Calculated properties

r²SCAN+rVV10 shifted to the HSE06 gap run on KZnCrTe3 (P21/m) finished: RI at 589 nm (along b) = 2.75, refractive index (589 nm, 11° from c) = 2.94, principal refractive index at 589 nm (31° from a) = 3.28
r²SCAN+rVV10 run on CdZn₃Sb₈O₁₆ (P2) finished: ρ_calc = 5.86 g/cm^3, cohesive energy of the solid = 4.11 eV per atom
r²SCAN run on Pt12CuZn3 (P4/mmm) finished: interband ε_2 at 3 eV = 12, interband ε_2 at 5 eV = 4.5
r²SCAN+rVV10 shifted to the HSE06 gap run on Cs₃Dy₂ScTe₆ (C2/m) (remark: 4f levels left out) finished: computed excess of the optical onset over the energy gap = 0.82 eV, direct absorption edge (α = 10 μm⁻¹) = 2.72 eV, α at 589 nm (direct transitions only) = 0.00 per μm, ideal solar conversion efficiency of a 0.5 micron thick PV cell without phonon-assisted absorption = 7.4 %
r²SCAN+SOC run on BaAu₂Si₂ (I4/mmm) finished: cell volume per atom = 21.2 Å³ per atom
HLE17 run on Fr₂MoOBr₅ (I4mm), in the Fr₂MoOCl₅ lattice finished: highest spin moment of any atom = 0.973 Bohr magnetons
r²SCAN run on CaIrCuSi₂ (I4̄m2) finished: Ca 3d projected DOS at the Fermi level (states/eV per Ca atom) = 0.31, Ir 5d projected DOS at the Fermi level (states/eV per Ir atom) = 0.49, Cu 3d projected DOS at the Fermi level (states/eV per Cu atom) = 0.14, Si 3p projected DOS at the Fermi level (states/eV per Si atom) = 0.33
HSE06 with r²SCAN's spin-orbit shift run on 2D heterostructure GaS/MgAl₂Se₄ finished: computed energy gap of MgAl₂Se₄ = 2.10 eV, computed energy gap of GaS = 3.30 eV
GGA-PBEsol run on K2CdTiO4 (I-4) finished: cell volume per atom = 17.3 Å³ per atom
HSE run on In₂S₃ (R3̄c), substitutional phosphorus impurity at the sulfur site finished: (+3/+1) charge transition level above the VBM = 1.07 eV, (+3/+1) charge transition level below the CBM = 0.32 eV
r²SCAN+rVV10 run on Sc5Se8 (C2/m) finished: elastic shear modulus = 23 GPa, Young's modulus E = 60 GPa
PET-OMat-S (machine-learned potential) run on Bi₂O₂Se (I4/mmm), +2% biaxial strain parallel to (100) finished: lowest optical phonon frequency at Γ (imaginary shown as negative) = -41.53 cm⁻¹
r²SCAN with HSE06 band edges run on SrBe3O4 (P-62c), interstitial O, in the growth that favours it most finished: defect formation energy with E_F halfway between the VBM and CBM = 0.27 eV
r²SCAN run on Zr₂TaMo (P4mm) finished: Bader partial charge averaged over Zr sites = 0.57 e, Bader partial charge averaged over Ta sites = -0.16 e, Bader partial charge averaged over Mo sites = -0.99 e
rMS-RPBEl run on TiTaCo (Fmmm), +4.5% biaxial (010) strain at constant perpendicular cell length finished: electronic density of states near the Fermi level (within about 0.2 eV) = 1.226 states/eV per atom
r²SCAN+rVV10 with HSE06 band edges run on Ag2In2SeS3 (C2), Sr on Ag's site, in the growth that favours it most finished: defect formation energy with E_F halfway between the VBM and CBM = 0.98 eV
r²SCAN run on BaNi₆B₄ (P3̄m1) finished: Ba 5d projected DOS at the Fermi level (states/eV per Ba atom) = 0.13, Ni 3d projected DOS at the Fermi level (states/eV per Ni atom) = 0.62, B 2p projected DOS at the Fermi level (states/eV per B atom) = 0.33
r²SCAN run on Ta₂CoIrSn₂ (Pm) finished: computed smallest direct gap = 1.20 eV, computed band gap with SOC = 1.06 eV
RPBE run on hexagonal CuSe finished: cell volume per atom = 21.4 Å³ per atom; vs measured: volume 19.31 Å³/atom (diffraction)
HSE run on Ta₂O₅ glass, substitutional phosphorus impurity at the tantalum site, ⟨…⟩ over sites (remark: this method failed its lab check; a learned potential made the glass) finished: (0/-2) charge transition level above the VBM = 4.23 eV, (0/-2) charge transition level below the CBM = 0.65 eV
r²SCAN run on Na₂Mn₂Se₃ (C2/c) finished: paramagnetic Curie temperature θ_p = -831 K
r²SCAN+rVV10 run on GeSiAsP (P3m1) finished: 1D u_rms(Ge) at 0 K = 0.042 Å, 1D u_rms(Si) at 0 K = 0.050 Å, 1D u_rms(As) at 0 K = 0.043 Å, 1D u_rms(P) at 0 K = 0.051 Å
BEEF-vdW run on Fe3PtAl4 (P4/mmm) finished: computed bandgap energy = 0.00 eV
r²SCAN run on Nb5Mo4Co (P4/mmm) finished: interband ε_2 at 3 eV = 21, interband ε_2 at 5 eV = 19
N12 run on IrRuCuAl (F4̄3m) finished: formation energy = -0.22 eV per atom
r²SCAN+rVV10 run on Cd₃NCl₂I (Pm) (remark: without LO-TO splitting) finished: highest Γ-point phonon frequency = 536 cm⁻¹
r²SCAN run on CaAuGa₃ (I4mm) finished: elastic shear modulus = 28.9 GPa, Young's modulus E = 76.6 GPa, ν = 0.33, ρ_calc = 7.49 g/cm^3, bulk modulus = 71.7 GPa, elastic anisotropy (universal index) = 0.43
r²SCAN run on NpPt₆B₂ (P6/mmm) finished: mean Np Bader volume = 20.2 Å³, mean Pt Bader volume = 19.6 Å³, mean B Bader volume = 5.8 Å³
r²SCAN+rVV10 with HSE06 band edges run on Rb₂SrThS₄ (P2/m), rubidium vacancy, Wyckoff 1a (0, 0, 0), at the chemical potential limit that most favors the defect (remark: further charges may be stable) finished: defect formation energy with E_F halfway between the VBM and CBM = 0.33 eV
r²SCAN run on HfNiPdIn (F4̄3m) finished: shortest Hf–Ni bond length = 2.77 Å, shortest Pd–In bond length = 2.77 Å
HSE run on In4Se3 (Pnnm), Br on Se's site, site 4g at 0.34 0.42 0 finished: (+1/0) charge transition level above the VBM = 0.60 eV, (+1/0) charge transition level below the CBM = 0.00 eV
r²SCAN run on LiTaO₂ (P6₃/mmc) finished: elastic shear modulus = 119 GPa, Young's modulus E = 290 GPa, ν = 0.22, ρ_calc = 9.63 g/cm^3, bulk modulus = 165 GPa, elastic anisotropy (universal index) = 1.5